LuBi(BO3)2 in R-3 by PBEsol, harmonic => ratio of upper to lower edge frequency of the lowest phonon band gap (PBEsol, 1 if no gap) 1.28, PBEsol zero-point energy 87.1 meV/atom, vibrational entropy at 298 K (PBEsol) 200 J/(mol K), harmonic C_v(298 K) from PBEsol 169 J/(mol K)
C5Si3 in P-43m by PET-OMAD-S (machine-learned potential) => average linear thermal expansion coefficient at 300 K 3.065 ppm/K, Grüneisen parameter at 300 K 0.941, molar heat capacity at constant pressure and 300 K 100.96 J/(mol K), entropy at 298.15 K 57.448 J/(mol K)
BeHf8Pd7Sn8 in F-43m, element: Sn by r2SCAN, harmonic => upper-to-lower edge frequency ratio of the lowest phonon band gap (r2SCAN, 1 if no gap) 1.04, zero-point energy E_ZP from r2SCAN phonons 26.8 meV/atom, S_vib(298 K, r2SCAN) 886 J/(mol K), r2SCAN Sn-projected mean phonon frequency ⟨ω⟩ 139 cm-1, Sn-sublattice mean force constant at the r2SCAN level 147 N/m, one-dimensional root-mean-square displacement of tin at 0 K from r2SCAN 0.0341 Å
GeLiTl in F-43m by PBEsol => lowest optical phonon frequency at Γ (imaginary shown as negative) 146.0 cm-1, average linear thermal expansion coefficient at 300 K 20.38 ppm/K, Grüneisen parameter at 300 K 1.393, molar heat capacity at constant pressure and 300 K 73.23 J/(mol K), entropy at 298.15 K 117.45 J/(mol K)
F7GeLiMn in P3 by a learned potential, harmonic, on a structure that the potential relaxed and DFT didn't => ω_upper/ω_lower of the lowest phonon gap (MLIP, 1 if none) 1.04, zero-point energy from a machine-learned potential 59.5 meV/atom, vibrational contribution to the entropy at T = 298 K (ML potential) 216 J/(mol K)
NiCu2Al in F-43m by PBEsol => lowest optical phonon frequency at Γ (imaginary shown as negative) 177.3 cm-1, average linear thermal expansion coefficient at 300 K 13.22 ppm/K, Grüneisen parameter at 300 K 2.056, molar heat capacity at constant pressure and 300 K 94.80 J/(mol K), entropy at 298.15 K 120.72 J/(mol K)
NaCl-type potassium hydride (KH) by PET-OMAD-S (machine-learned potential) (remark: doubtful) => average linear thermal expansion coefficient at 300 K 45.69 ppm/K, Grüneisen parameter at 300 K 1.399, molar heat capacity at constant pressure and 300 K 39.62 J/(mol K), entropy at 298.15 K 52.48 J/(mol K) [expt.: linear thermal expansion coefficient 31.9 10⁻⁶/K (295 to 543 K, in situ synchrotron powder XRD), heat capacity 37.9 J/(mol K) (298 K)]
Al3P2Sb in P3m1 by PET-OMAD-S (machine-learned potential) => entropy at 298.15 K 155.64 J/(mol K)
LiSbTe2 in R-3m by PBEsol => entropy at 298.15 K 174.92 J/(mol K)
magnesium thioaluminate (MgAl2S4) in Pc by PBEsol, harmonic => ratio of upper to lower edge frequency of the lowest phonon band gap (PBEsol, 1 if no gap) 1.03, PBEsol zero-point energy 49.8 meV/atom, vibrational entropy at 298 K (PBEsol) 174.3 J/(mol K)
L12 scandium trialuminide (ScAl3) by PET-OMAD-S (machine-learned potential) => lowest optical phonon frequency at Γ (imaginary shown as negative) 227.4 cm-1, average linear thermal expansion coefficient at 300 K 14.94 ppm/K, Grüneisen parameter at 300 K 1.688, molar heat capacity at constant pressure and 300 K 91.32 J/(mol K), entropy at 298.15 K 95.84 J/(mol K) [expt.: linear thermal expansion coefficient 16 10⁻⁶/K (polycrystal, 298 to 1173 K, push-rod dilatometry)]
nickel monoaluminide (NiAl) in R-3m by PBEsol => lowest optical phonon frequency at Γ (imaginary shown as negative) 101.3 cm-1, average linear thermal expansion coefficient at 300 K 14.96 ppm/K, Grüneisen parameter at 300 K 2.035, molar heat capacity at constant pressure and 300 K 46.96 J/(mol K), entropy at 298.15 K 54.44 J/(mol K) [expt.: NiAl (Pm-3m): linear thermal expansion coefficient 15.3 10⁻⁶/K (mean up to 1000 C), heat capacity 10.984 cal/(mol K) (298 K); NiAl (cubic, Pm-3m): standard entropy 54.1 J/(mol K) (298 K)]
rock salt baria (BaO) by PBEsol => average linear thermal expansion coefficient at 300 K 15.24 ppm/K, Grüneisen parameter at 300 K 1.890, molar heat capacity at constant pressure and 300 K 48.30 J/(mol K), entropy at 298.15 K 73.30 J/(mol K) [expt.: linear thermal expansion coefficient 17.8 10⁻⁶/K (mean), Grüneisen parameter 1.555 (rock salt, 280 K), heat capacity 47.78 J/(mol K), standard entropy 70.2 J/(mol K) (298 K)]
Ti2SiC in P63/mmc, element: Si by PBEsol, harmonic, at constant volume => harmonic C_v(298 K) from PBEsol 76.4 J/(mol K)
F2O3SeZr in Pnma by a learned potential, harmonic, on a structure that the potential relaxed and DFT didn't => vibrational contribution to the entropy at T = 298 K (ML potential) 147.7 J/(mol K)
CuPt-ordered GaInP2 in R3m by PBEsol => entropy at 298.15 K 117.04 J/(mol K)
inverse perovskite CInSc3 by PBEsol => lowest optical phonon frequency at Γ (imaginary shown as negative) 140.6 cm-1, average linear thermal expansion coefficient at 300 K 7.959 ppm/K, Grüneisen parameter at 300 K 1.271, molar heat capacity at constant pressure and 300 K 110.25 J/(mol K), entropy at 298.15 K 131.00 J/(mol K)
L12 Au3Cu by PBEsol => lowest optical phonon frequency at Γ (imaginary shown as negative) 88.03 cm-1, average linear thermal expansion coefficient at 300 K 14.46 ppm/K, Grüneisen parameter at 300 K 2.922, molar heat capacity at constant pressure and 300 K 101.88 J/(mol K), entropy at 298.15 K 177.36 J/(mol K)
rhodium aluminide (RhAl) in R-3m by PBEsol => average linear thermal expansion coefficient at 300 K 8.667 ppm/K, Grüneisen parameter at 300 K 1.960, molar heat capacity at constant pressure and 300 K 45.44 J/(mol K), entropy at 298.15 K 50.56 J/(mol K)
Cs2O7Ti3 in P-421m by a learned potential, harmonic, at constant volume, on a structure that the potential relaxed and DFT didn't => harmonic heat capacity at 298 K by a learned potential 230 J/(mol K)
BIr3Sc in Pm-3m, element: Ir by PBEsol, harmonic, at constant volume => harmonic C_v(298 K) from PBEsol 105.5 J/(mol K)
hafnium diphosphide (HfP2) in Pnma by r2SCAN+rVV10, quasi-harmonic to first order, at constant pressure, with the electrons' part, if any => C_P (r²SCAN, T = 300 K) 67.5 J/(mol K)
O15Te3W2 in C2/c by r2SCAN, harmonic, at constant volume => harmonic heat capacity at 298 K by r2SCAN 360 J/(mol K)
LaRbS2 in R-3m by PBEsol => lowest optical phonon frequency at Γ (imaginary shown as negative) 68.99 cm-1, average linear thermal expansion coefficient at 300 K 14.78 ppm/K, basal-plane linear expansion coefficient α_⊥ at 300 K 10.59 ppm/K, linear thermal expansivity along c at 300 K 23.15 ppm/K, Grüneisen parameter at 300 K 1.344, molar heat capacity at constant pressure and 300 K 96.92 J/(mol K)